{"compound": "cubic Ba6HfO8", "space_group": "Fm-3m", "method": "hybrid DFT (HSE06)", "lowest optical phonon at the zone centre (negative if imaginary) [cm⁻¹]": 24.92}
{"compound": "monoclinic In2Se2S", "space_group": "C2/m", "system": "at a temperature of 300 K", "method": "r²SCAN+rVV10", "lattice thermal conductivity within one 100 nm grain (a) [W/(m K)]": 0.45, "lattice thermal conductivity within one 100 nm grain (b) [W/(m K)]": 2.9, "lattice thermal conductivity within one 100 nm grain (c) [W/(m K)]": 1.6}
{"compound": "monoclinic BaMnSe2", "space_group": "P2_1/c", "method": "r²SCAN+rVV10", "energy above hull [meV/atom]": 41, "cohesive energy [eV/atom]": 4.42, "density [g/cm³]": 5.03}
{"compound": "tetragonal Nb2PdSi2", "space_group": "P4/mbm", "system": "(100) surface, thickness t = 19.1 Å", "method": "DFT (r2SCAN)", "surface energy [J/m²]": 2.5}
{"compound": "cubic Sr6MnO8", "space_group": "Fm-3m", "method": "r²SCAN+U", "electrons per atom (filled shells, Mn 3d)": 4.8, "band centre from the valence band top (filled shells, Mn 3d) [eV]": -3.20, "electrons per atom (filled shells, O 2p)": 5.3, "band centre from the valence band top (filled shells, O 2p) [eV]": -1.26}
{"compound": "hexagonal AuSn (10-10) grown on rhombohedral Pt3Te4 (0001)", "method": "r²SCAN+rVV10", "work of separation [J/m²]": 0.71, "shortest distance across [Å]": 2.91, "contact potential [eV]": -0.42}
{"compound": "β-Ga2O3/β-AlIn0.25Ga0.75O3 on β-AlIn0.25Ga0.75O3(010)", "method": "a dielectric-dependent hybrid + spin-orbit coupling", "electron barrier from the first layer into the second [eV]": 0.622, "calculated first layer's gap [eV]": 5.113, "calculated second layer's gap [eV]": 5.796}
{"compound": "cubic strontium yttrate (SrY2O4)", "space_group": "Fd-3m", "system": "valence-band holes", "method": "r²SCAN + spin-orbit coupling", "Seebeck coefficient at 300 K (doping 1e+18 per cm³) [μV/K]": 729, "Seebeck coefficient at 300 K (doping 1e+19 per cm³) [μV/K]": 531, "Seebeck coefficient at 300 K (doping 1e+20 per cm³) [μV/K]": 335, "Seebeck coefficient at 300 K (doping 1e+21 per cm³) [μV/K]": 151}
{"compound": "cubic zirconium monosilicide (ZrSi)", "space_group": "F-43m", "measured": "ZrSi (Cmcm): volume = 17.49 Å³/atom (diffraction)", "method": "DFT (r2SCAN)", "volume [Å³ per atom]": 28}
{"compound": "orthorhombic ordered LaSe0.2S0.8", "space_group": "Immm", "method": "r²SCAN+rVV10", "shear modulus [GPa]": 40.6, "Young's modulus [GPa]": 105, "Poisson ratio": 0.29, "density [g/cm³]": 5.80, "hydrostatic bulk modulus [GPa]": 84.8, "universal anisotropy index": 2.8}
{"compound": "zinc monoxide (ZnO)", "system": "F-Li pair (F_O–Li_Zn)", "method": "hybrid DFT (HSE06)", "remark": "shallow levels aren't counted", "only stable charge [e]": 0}
{"compound": "rhombohedral SrPb2NpO6", "space_group": "R3", "method": "DFT (r2SCAN)", "calculated band gap [eV]": 2.1}
{"compound": "amorphous Sb23Si15Se54S8", "method": "r²SCAN with HSE06's shift", "remark": "a learned potential made the glass", "refractive index at 1550 nm": 2.594}
{"compound": "cubic NiPtCuGa", "space_group": "F-43m", "method": "DFT (r2SCAN)", "sizes of spin moments (with spin-orbit coupling, Ni) [μB]": 0.25, "net spin moment (with spin-orbit coupling) [μB per formula unit]": 0.28}
{"compound": "rhombohedral ordered FrBr0.5Cl0.5", "space_group": "R-3m", "method": "r²SCAN+rVV10", "nearest neighbours (Fr–Cl) [Å]": 3.55, "nearest neighbours (Fr–Br) [Å]": 3.67}
{"compound": "monoclinic KSb2", "space_group": "C2/m", "method": "r²SCAN+rVV10", "gap slope with pressure [meV/GPa]": 14.0, "calculated gap slope with log volume [eV]": -0.29, "calculated least direct gap slope with log volume [eV]": -1.33, "hydrostatic bulk modulus [GPa]": 20.9}
{"compound": "SrPtIrO6", "space_group": "P312", "method": "hybrid DFT (HSE06)", "calculated least direct gap [eV]": 1.63}
{"compound": "tetragonal AgPb4O4Cl", "space_group": "P4/n", "method": "r²SCAN and r²SCAN+rVV10", "highest polar longitudinal frequency [cm-1]": 520}
{"compound": "orthorhombic barium carbonate (BaCO3)", "space_group": "Pmmn", "method": "DFT (r2SCAN)", "nearest neighbours (C–O) [Å]": 1.29, "nearest neighbours (Ba–O) [Å]": 2.80}
{"compound": "perovskite NaCoF3", "measured": "ordered moment = 2.89 μB (for Co, at 4 K, by neutron diffraction, on a powder)", "method": "r²SCAN+U", "largest spin moment within a sphere [μB]": 2.64, "mean spin splitting in the top 1 eV of filled states [eV]": 0.004, "mean spin splitting in the bottom 1 eV of empty states [eV]": 0.002, "best other order less best altermagnet [meV per magnetic atom]": 6.1}
{"compound": "tetragonal YRuIrP2", "space_group": "I-4m2", "method": "DFT (r2SCAN)", "field gradient Vzz (P) [×10²¹ V/m²]": 3.75, "field gradient's asymmetry (P)": 0.58}
{"compound": "tetragonal Mg2PdBi", "space_group": "P4/mmm", "method": "DFT (r2SCAN)", "resistivity times mean free path along worst axis [×10⁻¹⁶ Ω m²]": 11.9}
{"compound": "orthorhombic ordered Sn0.25Si0.25Ge0.5", "space_group": "Pmm2", "system": "pressurized to 3 GPa", "method": "hybrid DFT (HSE06)", "calculated smallest direct gap [eV]": 0.679}
{"compound": "BeRe2O8", "space_group": "P-3m1", "method": "r²SCAN+rVV10 shifted to the HSE06 gap", "refractive index at long wavelengths": 2.01, "electronic permittivity": 4.05, "refractive index at 589 nm": 2.07, "birefringence at long wavelengths": 0.025, "birefringence at 589 nm": 0.026, "Abbe number": 27}